DFT (r2SCAN) predicts that LaCo5 (space group Imma) has a (ρλ)_max (worst transport axis) of 19.1 ×10⁻¹⁶ Ω m² and a current spin polarization of 58 %.

DFT (r2SCAN) predicts that ZnInCrSe4 (space group Imma) has an RMS atomic displacement (Cr, a axis, 298 K) of 0.084 Å, a r.m.s. amplitude of vibration of chromium parallel to the b axis at 298 K of 0.087 Å, a root mean square atomic displacement (Cr, ∥ c, 298 K) of 0.084 Å, an RMS atomic displacement (Se, a axis, 298 K) of 0.088 Å, a r.m.s. amplitude of vibration of selenium parallel to the b axis at 298 K of 0.092 Å and a root mean square atomic displacement (Se, ∥ c, 298 K) of 0.089 Å.

DFT (r2SCAN) gives TaPdGe (space group Pnma) a formation energy from the elements of -0.40 eV per atom.

PBE0 predicts that the complex formed by Zr incorporated on the Ga sublattice and N incorporated on the O sublattice in β-Ga2O3 (space group C2/m) has a binding energy E_b (N_{O}⁺¹ + Zr_{Ga}⁺¹ ⇌ (N_{O}–Zr_{Ga})⁺², positive if bound) of -0.61 eV, a binding energy E_b (N_{O}⁰ + Zr_{Ga}⁺¹ ⇌ (N_{O}–Zr_{Ga})⁺¹, positive if bound) of -0.39 eV and a binding energy E_b (N_{O}⁻¹ + Zr_{Ga}⁺¹ ⇌ (N_{O}–Zr_{Ga})⁰, positive if bound) of 0.40 eV.

DFT (r2SCAN) predicts that Ga2GeO5 (space group Pnnm) has a splitting of the top two valence bands of 0.00 eV.

SG4 gives Sc substituting for Y (10-fold site) in Y3Pd2 (space group R-3) (1 in 18) (remark: doubtful: it includes the strain energy of another functional's geometry) an energy of substitution of 0.05 eV.

r2SCAN+rVV10 predicts that Cs2US2F2 (space group C2/m) has a V/N of 27.8 Å3/atom.

DFT-PBEsol gives TiNbVW (space group F-43m) (at 4.5 GPa) a DOS near E_F (about ±0.2 eV) of 1.581 states/eV per atom and an average electron speed at the Fermi level of 4.018 10⁵ m/s.

PET-OMAD-S (machine-learned potential) gives InAl4P5 (space group R3m) (+1% biaxial strain in the (0001) plane) a strain energy E_s of 2.198 meV per atom and a mean in-plane stress σ_∥ (positive = tensile) of 1.613 GPa.

r2SCAN+rVV10 predicts that Ba3Sr2Bi3 (space group P6_3/mcm) has an electron population outside the atomic regions per formula unit of 0.29.

r2SCAN+rVV10 predicts that C10H10N2NaO4ReS2 (space group P-1) has an E above hull of 172 meV per atom, an atomisation energy per atom of 5.00 eV per atom, a calculated density of 2.58 g/cm^3 and an energy of formation including the spin-orbit interaction of -0.442 eV per atom.

r2SCAN+rVV10 predicts that Tl2PdCl4 (space group P4/mmm) (remark: without LO-TO splitting) has a maximum zone-center phonon frequency (no LO-TO splitting) of 317 cm-1. In experiments on Tl2PdCl4 (P4/mmm), the highest zone-centre phonon is 325.5 cm⁻¹ (powder, far-infrared absorption).

r2SCAN with HSE06 band edges gives interstitial Sc in spinel MgSc2Se4 (space group Fd-3m) a (+3/+2) charge transition level above the VBM of 1.28 eV, a (+3/+2) charge transition level below the CBM of 0.75 eV, a (+2/+1) charge transition level above the VBM of 1.71 eV, a (+2/+1) charge transition level below the CBM of 0.33 eV, a (+1/0) charge transition level above the VBM of 1.98 eV and a donor ionization energy (+1/0) of 0.05 eV.

r2SCAN+rVV10 with HSE06 band edges predicts that the tetragonal BaAu2O4(110)/trigonal SrSb2O6(11-20) heterojunction has a valence band offset (BaAu2O4 relative to SrSb2O6) of 2.02 eV and a conduction band offset (BaAu2O4 relative to SrSb2O6) of 0.17 eV.

r2SCAN+rVV10 predicts that 1L-SnO/In(001) has a work of separation without relaxation of 0.352 J/m², a vertical distance between the monolayer and the surface of 3.183 Å, a work function Φ of the contact of 4.048 eV and a change in E_vac after adding the 2D layer of -0.222 eV.

r2SCAN0 gives NiPS3 (space group C2/m) (after r2SCAN+rVV10 structural relaxation) a calculated band gap of 4.34 eV. In experiments on it, the optical gap is 1.6 eV (monoclinic).